{"formula": "calcite-type gallium orthoborate", "xc": "r²SCAN", "formation energy [eV per atom]": -2.34}
{"formula": "Ga5 Rh1 Zr3", "sg": "P-62m, hexagonal", "xc": "r²SCAN", "EFG V_zz (Zr) [×10²¹ V/m²]": -4.06, "electric field gradient asymmetry η at the zirconium nucleus": 0.82, "Zr NQCC (absolute value) [MHz]": 17.3, "highest pure quadrupole resonance frequency of zirconium [MHz]": 4.71, "EFG V_zz (Rh) [×10²¹ V/m²]": 0.65, "electric field gradient asymmetry η at the rhodium nucleus": 0.00}
{"formula": "Ba1 Cr1 O7 P2", "sg": "P-1, triclinic", "case": "at 600 K", "xc": "r2SCAN+U", "phonon thermal conductivity (κ_ph) [W/m·K]": 1.3, "lattice contribution to thermal conductivity in the isotopically pure limit [W/m·K]": 1.3, "lattice thermal conductivity including grain-boundary scattering (100 nm grains) [W/m·K]": 1.2, "lattice contribution to the thermal diffusivity [mm²/s]": 0.46, "volumetric heat capacity at constant volume [MJ/(m³ K)]": 2.72, "C_v-weighted anharmonic phonon linewidth as % of frequency": 5.6}
{"formula": "zincite (zinc monoxide)", "case": "Li–Li defect pair (Li_i–Li_Zn)", "xc": "HSE", "remark": "shallow levels aren't counted", "only stable charge state [e]": 0}
{"formula": "Hf1 Rh1 Zr1", "sg": "P4/mmm, tetragonal", "xc": "r²SCAN", "formation energy [eV per atom]": -0.62}
{"formula": "Cl6 Co1 Ni1 Tl1", "sg": "P312, trigonal", "xc": "HSE", "computed lowest direct bandgap [eV]": 2.57, "computed electronic band gap E_g with SOC included [eV]": 2.44}
{"formula": "B10 Be1 C4(110) slab", "sg": "C2, monoclinic", "xc": "r²SCAN", "remark": "may be polar", "γ_surf [J/m²]": 2.42}
{"formula": "Au1 Ti1 Zn6", "sg": "P4/mmm, tetragonal", "xc": "r²SCAN", "ε″ (interband, 3 eV)": 18, "ε″ (interband, 5 eV)": 6.4}
{"formula": "ordered Mg0.75Zn0.25S", "sg": "P-43m, cubic", "case": "antisite S on the Zn sublattice (S_Zn), in the growth that favours it most", "xc": "r2SCAN with HSE06 band edges", "formation energy (charge +3, Fermi level at VBM) [eV]": 1.07, "formation energy (charge +2, Fermi level at VBM) [eV]": 0.88, "formation energy (charge +1, Fermi level at VBM) [eV]": 1.24, "formation energy (charge 0, Fermi level at VBM) [eV]": 2.25, "formation energy (charge -1, Fermi level at VBM) [eV]": 4.60, "formation energy (charge -2, Fermi level at VBM) [eV]": 7.30}
{"formula": "monoclinic ZrO2", "sg": "P21/c", "case": "Si on Zr's site next to Ti on Zr's site", "xc": "PBE0", "remark": "the host may rearrange around Si_Zr–Ti_Zr(+2)", "ε(2+/+) − E_v [eV]": 0.74}
{"formula": "C12H12CuN10O6", "sg": "P-1", "xc": "r2SCAN+rVV10", "stiffness matrix element C44 [GPa]": 8.9, "stiffness matrix element C55 [GPa]": 8.6, "stiffness matrix element C66 [GPa]": 8.6, "stiffness matrix element C14 [GPa]": 0.0, "stiffness matrix element C15 [GPa]": -0.4, "stiffness matrix element C16 [GPa]": -1.8}
{"formula": "Ba1 Co1 F1 O4 P1", "sg": "P212121, orthorhombic", "xc": "r2SCAN+U", "shear elastic modulus [GPa]": 35.9, "Young modulus [GPa]": 93.1, "Poisson coefficient": 0.30, "volumetric mass density [g cm⁻³]": 4.87, "K [GPa]": 76.1, "A^U": 0.30}
{"formula": "monolayer GaTe contacted by Nb2CS2", "xc": "r2SCAN+rVV10", "unrelaxed work of separation W_sep [J/m²]": 0.272, "height of the monolayer above the substrate surface [angstrom]": 3.446, "WF of the contact [eV]": 5.941, "vacuum level with the sheet relative to that without it [eV]": -0.678}
{"formula": "Be4Te3Se", "sg": "P-4m2", "case": "at 300 K", "xc": "r²SCAN", "median phonon mean free path for heat conduction [nm]": 120, "median v_g of heat-carrying phonons [km/s]": 2.3, "median τ of heat-carrying phonons [ps]": 51}
{"formula": "B5 Nd1 Ni1 O10", "sg": "P21/c, monoclinic", "xc": "r2SCAN+U", "shortest B–O bond length [angstrom]": 1.34, "shortest Ni–O bond length [angstrom]": 2.04, "shortest Nd–O bond length [angstrom]": 2.32}
{"formula": "B-divanadium pentoxide", "xc": "r²SCAN", "unit cell dimension a [angstrom]": 11.85, "unit-cell edge length b [angstrom]": 4.647, "unit cell dimension c [angstrom]": 5.343, "lab value": "a = 11.972, b = 4.702, c = 5.325 Å (powder, X-ray diffraction, on the paper's own axes)"}
{"formula": "Fe1 Ir1 Sb2 Ti2", "sg": "I-42d, tetragonal", "xc": "r²SCAN", "shear elastic modulus [GPa]": 68, "Young modulus [GPa]": 174}
{"formula": "C12H24CaCl2N6O7", "sg": "C2", "case": "holes", "xc": "r2SCAN+SOC", "S at carrier concentration 1e+18 cm⁻³ and T = 900 K [μV/K]": 762, "S at carrier concentration 1e+19 cm⁻³ and T = 900 K [μV/K]": 564, "S at carrier concentration 1e+20 cm⁻³ and T = 900 K [μV/K]": 364, "S at carrier concentration 1e+21 cm⁻³ and T = 900 K [μV/K]": 156}
{"formula": "Mg1 Rh5", "sg": "R32, rhombohedral", "case": "at 12 GPa", "xc": "HISS", "minimum optical phonon frequency ω_min at the Γ point (imaginary modes negative) [cm^-1]": -35.11}
{"formula": "Fe2 Si1 Zn1", "sg": "P4/mmm, tetragonal", "case": "+3% uniaxial strain along [001]", "xc": "GGA-PBEsol", "element-resolved orbital moment for the most magnetic element [μB]": 0.032, "strain energy [meV per atom]": 4.604, "tension-positive uniaxial stress [GPa]": 4.484}
{"formula": "As2 K3 S8 Sm1(110) slab", "sg": "C2/c, monoclinic", "case": "top layer half a layer of K, then As", "xc": "r2SCAN+rVV10", "remark": "4f levels left out", "filled surface-state level above E_v [eV]": 0.53, "mean of the two principal surface stresses (tension positive) [N/m]": 0.2}
{"formula": "Ba2SF2", "sg": "P-3m1", "xc": "r²SCAN", "remark": "doubtful", "directional harmonic mean hole mass ⟨1/m_h*⟩⁻¹ [m_e]": 2.619}
{"formula": "CaPtZnAl2", "sg": "I4mm", "xc": "SevenNet-l3i5 (machine-learned potential)", "elastic stiffness c44 [GPa]": 25.34, "ν_H": 0.379, "polycrystalline longitudinal elastic wave velocity v_l [km/s]": 4.171, "S-wave velocity of the polycrystalline material [km/s]": 1.840, "Θ_D (elastic) [K]": 229.3}
{"formula": "O9 Rh2 Se3", "sg": "P63/m, hexagonal", "xc": "r2SCAN shifted to the HSE06 gap", "index of refraction at 589 nm for light polarized perpendicular to the c-axis": 2.19, "refractive index along the c axis at 589 nm": 2.50}